{"formula": "Cu2ZnSnS4", "sg": "Pmn21", "xc": "DFT-r2SCAN", "average volume per atom [A^3/atom]": 20, "measured": "Cu2ZnSnS4 (I-4): volume = 20.02 Å³/atom (293 K, diffraction)"}